What is the ionization potential of Ti? It is 6.83 eV.

The ionization potential of Ru is 7.36 eV.

The ionization potential of Th is 6.31 eV.

Cm's ionization potential is 5.99 eV.

For Ge, the ionization potential is 7.90 eV.

In the gas phase, Cu has an ionization potential of 7.73 eV as a free atom.

The element Xe has an ionization potential of 12.13 eV.

In the gas phase, Lr has an ionization potential of 4.96 eV as a free atom.

Gd has an ionization potential of 6.15 eV.

The measured ionization potential of Ag is 7.58 eV.